First-principles data

Crystal; Space group; measured; Method; Remark; Result
triclinic Fe3O3(OH)3·H2O; P1, triclinic; -; r2SCAN+U+rVV10; -; "largest atomic moment 3.93 μB; magnetisation 0.00 T; lead of parallel spins over the best other order -166 meV per magnetic atom"
triclinic BaHf7IrO16; P1, triclinic; -; r2SCAN0; the magnetic order is undecided; "largest atomic moment 0.54 μB; magnetisation 0.04 T"
spinel iron orthogermanate; -; ordered moment = 4.05 μB (for Fe, the largest amplitude of a modulated moment, at 1.8 K, by neutron diffraction, on a powder); r2SCAN+U; -; "largest atomic moment 3.48 μB; magnetisation 0.00 T; lead of parallel spins over the best other order -3 meV per magnetic atom"
rhombohedral Y2Mn3S3Cl6; R-3c, rhombohedral; -; DFT (r2SCAN); the magnetic order is undecided; "largest atomic moment 4.13 μB; magnetisation 0.00 T; lead of parallel spins over the best other order -136.3 meV per magnetic atom"
La4Bi2Te; I4/mmm; -; r2SCAN+rVV10; the magnetic order is undecided; "largest atomic moment 0.15 μB; magnetisation 0.01 T; size of the spin polarisation at Fermi level 8 %; lead of parallel spins over the best other order 1 meV per magnetic atom"
rhombohedral W7Fe12Ga6; R-3m, rhombohedral; -; DFT (r2SCAN); -; "largest atomic moment 2.63 μB; magnetisation 0.97 T; size of the spin polarisation at Fermi level 13 %; lead of parallel spins over the best other order 75 meV per magnetic atom"
Ag4SiO5; I-4; -; DFT (r2SCAN); -; "largest atomic moment 0.59 μB; magnetisation 0.17 T; size of the spin polarisation at Fermi level 100 %"
cubic NbV2In; Fm-3m, cubic; -; DFT-PBEsol; -; "largest atomic moment 1.57 μB; magnetisation 0.00 T; lead of parallel spins over the best other order -90 meV per magnetic atom"
monoclinic RuSi2O6; C2/c, monoclinic; -; DFT (r2SCAN); -; "largest atomic moment 1.06 μB; magnetisation 0.00 T; lead of parallel spins over the best other order -15 meV per magnetic atom"
hexagonal SmMn6Sn4Ge2; P6/mmm, hexagonal; -; DFT (r2SCAN); 4f moments left out; "largest atomic moment 3.57 μB; magnetisation 0.00 T; size of the spin polarisation at Fermi level 0.00 %; lead of parallel spins over the best other order -11 meV per magnetic atom"
tetragonal MnGa2; P4/mmm, tetragonal; -; DFT (r2SCAN); -; "largest atomic moment 2.52 μB; lead of parallel spins over the best other order -28 meV per magnetic atom"
hexagonal hafnium phosphide (HfP); P-6m2, hexagonal; -; DFT-PBEsol; -; "largest atomic moment 0.12 μB; magnetisation 0.11 T; size of the spin polarisation at Fermi level 2 %"
NbF4; C2/m; -; r2SCAN+rVV10; -; "largest atomic moment 0.52 μB; magnetisation 0.00 T; lead of parallel spins over the best other order -6 meV per magnetic atom"
tetragonal TiIrF5; P4/mmm, tetragonal; -; r2SCAN+U; -; "largest atomic moment 0.47 μB; magnetisation 0.00 T; size of the spin polarisation at Fermi level 0.00 %; lead of parallel spins over the best other order -5 meV per magnetic atom"
orthorhombic Mn2Co3Ga3; Fmmm, orthorhombic; -; DFT (r2SCAN); -; "largest atomic moment 3.46 μB; magnetisation 1.34 T; size of the spin polarisation at Fermi level 13 %; lead of parallel spins over the best other order 51.2 meV per magnetic atom"
orthorhombic Nb2V10Au3Hg; Pmmm, orthorhombic; -; DFT-PBEsol; the magnetic order is undecided; "largest atomic moment 0.24 μB; magnetisation 0.13 T; size of the spin polarisation at Fermi level 2 %; lead of parallel spins over the best other order 1 meV per magnetic atom"
rhombohedral YCr(BO3)2; R-3, rhombohedral; -; DFT (r2SCAN); the magnetic order is undecided; "largest atomic moment 2.46 μB; magnetisation 0.00 T; lead of parallel spins over the best other order 0.0 meV per magnetic atom"
MnFeGa; P63/mmc; -; DFT (r2SCAN); -; "largest atomic moment 3.49 μB; magnetisation 1.75 T; size of the spin polarisation at Fermi level 70 %; lead of parallel spins over the best other order 29.3 meV per magnetic atom"
FeAlTiO5; Cmc21; -; DFT (r2SCAN); -; "largest atomic moment 3.77 μB; magnetisation 0.00 T; lead of parallel spins over the best other order -142 meV per magnetic atom"
tetragonal AlV2O4; I41/amd, tetragonal; -; r2SCAN+U; -; "largest atomic moment 1.83 μB; magnetisation 0.00 T; size of the spin polarisation at Fermi level 0.00 %"
BaNi3Se4; Pc; -; DFT (r2SCAN); -; "largest atomic moment 1.12 μB; magnetisation 0.00 T; size of the spin polarisation at Fermi level 0.00 %"
monoclinic HfV2Co; Cm, monoclinic; -; DFT (r2SCAN); -; "largest atomic moment 1.75 μB; magnetisation 0.01 T; size of the spin polarisation at Fermi level 3 %"
tetragonal Ba2CuWO6; I4/mmm, tetragonal; -; DFT (r2SCAN); -; "largest atomic moment 0.68 μB; magnetisation 0.00 T; lead of parallel spins over the best other order -33 meV per magnetic atom"
tetragonal Li2CuFeO4; I-4m2, tetragonal; -; r2SCAN+U; -; "largest atomic moment 3.93 μB; magnetisation 0.00 T; lead of parallel spins over the best other order -153 meV per magnetic atom"
orthorhombic Mn2IrPt; Cmmm, orthorhombic; -; DFT (r2SCAN); -; "largest atomic moment 3.80 μB; magnetisation 0.00 T; size of the spin polarisation at Fermi level 0.00 %; lead of parallel spins over the best other order -136 meV per magnetic atom"
Ba2YCu3O7; Pmmm; -; DFT (r2SCAN); -; "largest atomic moment 0.40 μB; magnetisation 0.00 T; size of the spin polarisation at Fermi level 0.00 %; lead of parallel spins over the best other order -26.1 meV per magnetic atom"
trigonal CrTiBr6; P-31c, trigonal; -; r2SCAN+U+rVV10; -; "largest atomic moment 2.91 μB; magnetisation 0.00 T; lead of parallel spins over the best other order -1 meV per magnetic atom"
monoclinic EuHfF7; P21/m, monoclinic; -; r2SCAN+rVV10; the magnetic order is undecided; "largest atomic moment 5.86 μB; magnetisation 0.49 T; lead of parallel spins over the best other order 0.0 meV per magnetic atom"
trigonal Hf5Fe2Cu; P3m1, trigonal; -; DFT (r2SCAN); -; "largest atomic moment 2.59 μB; magnetisation 0.28 T; size of the spin polarisation at Fermi level 0.00 %; lead of parallel spins over the best other order 25 meV per magnetic atom"
cubic Fe8VS8; Fm-3m, cubic; -; DFT (r2SCAN); -; "largest atomic moment 3.14 μB; magnetisation 0.00 T; size of the spin polarisation at Fermi level 0.00 %; lead of parallel spins over the best other order -127 meV per magnetic atom"
tetragonal Ag2FeSnSe4; I-42m, tetragonal; -; DFT (r2SCAN); -; "largest atomic moment 3.32 μB; magnetisation 0.00 T; lead of parallel spins over the best other order -17 meV per magnetic atom"
triclinic MgV2(AsO4)2F2; P1, triclinic; -; r2SCAN+U; -; "largest atomic moment 1.50 μB; magnetisation 0.00 T; lead of parallel spins over the best other order -2 meV per magnetic atom"